Calculated properties

- Sn₅Au₄Ca in Immm: DFT (r2SCAN) wavelength (dip in reflectance) 450 nm, reflectance (dip in reflectance) 53 %
- C₁₂H₈CdN₂O₃S₂ in P1̄: r2SCAN+rVV10 elastic constant (C11) 41.5 GPa, elastic constant (C12) 12.0 GPa, elastic constant (C13) 5.4 GPa, elastic constant (C22) 39.0 GPa, elastic constant (C23) 19.4 GPa, elastic constant (C33) 40.3 GPa
- CrPbK₂Cl₆ in P1̄: r2SCAN+U+rVV10 sizes of spin moments (with spin-orbit coupling, Cr) 3.42 μB
- Ni₃MgN in Pm3̄m: DFT (r2SCAN) field gradient Vzz (Mg) 0.00 ×10²¹ V/m², field gradient Vzz (Ni) 3.78 ×10²¹ V/m², field gradient's asymmetry (Ni) 0.00, quadrupole coupling size (Ni) 14.8 MHz, highest NQR line (Ni) 7.40 MHz, field gradient Vzz (N) 0.00 ×10²¹ V/m²
- TiRhPtCu in Pmmm: DFT (r2SCAN) resistivity times mean free path along worst axis 35.6 ×10⁻¹⁶ Ω m²
- CuLiCs₂F₆ in P3̄m1: DFT (r2SCAN) magnetisation 0.14 T
- In2SnS in I-42d, electrons: HSE06 with spin–orbit coupling Seebeck coefficient at 900 K (doping 1e+18 per cm³) -124 μV/K, Seebeck coefficient at 900 K (doping 1e+19 per cm³) -106 μV/K
- Cd3ZnS3Te in Pm, -0.5% biaxial strain in the (010) plane: Stillinger-Weber (force field) lowest optical phonon at the zone centre (negative if imaginary) 79.67 cm⁻¹
- Al₃CuSr in Fmm2: PET-MAD-S 1.6 (machine-learned potential) volume 20.3 Å³/atom
- SrPtCu in Imma: DFT (r2SCAN) elastic constant (C11) 138 GPa, elastic constant (C12) 58.9 GPa, elastic constant (C13) 80.3 GPa, elastic constant (C22) 172 GPa, elastic constant (C23) 65.7 GPa, elastic constant (C33) 136 GPa
- KNO2 in Imm2: hybrid DFT (HSE06) volume 19.1 Å³/atom; vs observed: KNO2 (Cm): volume 18.41 Å³/atom (diffraction)
- C₆H₈N₄S in C2/c: r2SCAN+rVV10 mean Bader basin volume (C) 9.3 Å³, mean Bader basin volume (H) 4.7 Å³, mean Bader basin volume (N) 13.2 Å³, mean Bader basin volume (S) 30.8 Å³
- Zn₂HgCdSe₄ in P3m1, applied [112̄0]–[11̄00] shear of +2.25%: hybrid DFT (HSE06) theoretical band gap 1.02 eV
- PdIrLaSb₂ in P4/nmm: DFT (r2SCAN) mean interband ε2 from 800 to 2500 nm 21
- lithium perrhenate (010) surface in P1̄, terminated by O over LiReO (out of Li₂ReO₂), half a plane of O and LiO₄, from the bulk band edges: hybrid DFT (HSE06) surface electron affinity 3.41 eV
- SrTiF6 in Fm-3m: hybrid DFT (HSE06) density 2.621 g/cm³, mean distance to the nearest neighbour 1.938 Å, lattice constant a 8.583 Å, mean distance from the Ti site to its 6 nearest neighbours 1.869 Å
- InAl4P5 in R3m, -0.5% biaxial strain in the (0001) plane: PET-OMAD-S (machine-learned potential) energy relative to the unstrained cell 0.538 meV/atom, mean in-plane stress, positive in tension -0.823 GPa
- GaIn₄Mg₃ in C2/m: DFT (r2SCAN) mean Bader basin volume (Mg) 8.7 Å³, mean Bader basin volume (In) 33.0 Å³, mean Bader basin volume (Ga) 29.6 Å³
- a-Zr-Si-Ta (16 at.% Si and 14 at.% Ta, balance Zr): DFT (r2SCAN) (remark: a learned potential made the glass; this method failed its lab check) total thermal conductivity (100 K) 1.84 W/(m K), total thermal conductivity (150 K) 2.61 W/(m K), total thermal conductivity (200 K) 3.35 W/(m K), total thermal conductivity (250 K) 4.09 W/(m K), total thermal conductivity (400 K) 6.30 W/(m K), total thermal conductivity (500 K) 7.80 W/(m K)
- Co₄ZnS₅ in I4̄m2: DFT (r2SCAN) density 4.21 g/cm³, energy above competing phases 9 meV/atom, cohesive energy 4.11 eV/atom
- cesium hexafluoroplatinate(IV) in P3̄m1, n-type conduction: HSE06 with spin–orbit coupling (remark: The electrons are so heavy that they may hop rather than move in bands, which the calculation assumes) Seebeck coefficient at 600 K (doping 1e+18 per cm³) -802 μV/K, Seebeck coefficient at 600 K (doping 1e+19 per cm³) -604 μV/K, Seebeck coefficient at 600 K (doping 1e+20 per cm³) -405 μV/K, Seebeck coefficient at 600 K (doping 1e+21 per cm³) -207 μV/K
- Ba2P2TeO9 in P-1, Ba vacancy, site 2i at 0.37 0.81 0.42: r2SCAN with HSE06 band edges transition level above valence band (-1/-2) 2.01 eV, transition level below conduction band (-1/-2) 3.15 eV
- Hf2VNi2Pd2As4 in Pm: DFT (r2SCAN) states at the Fermi level per eV per atom of its element (Hf 5d) 0.24, states at the Fermi level per eV per atom of its element (V 3d) 0.75, states at the Fermi level per eV per atom of its element (Ni 3d) 0.32, states at the Fermi level per eV per atom of its element (Pd 4d) 0.15, states at the Fermi level per eV per atom of its element (As 4s) 0.010, states at the Fermi level per eV per atom of its element (As 4p) 0.14
- cubic ruthenium diselenide: r2SCANh formation energy -0.61 eV/atom; vs observed: formation enthalpy -160 kJ/mol (at 298 K, from decomposition pressures)